First-principles data

UB4 (#127) was studied in optB86b-vdW, where its average volume per atom equals 9.7 Å³ per atom. Experimentally, it has a volume of 9.96 Å³/atom (diffraction).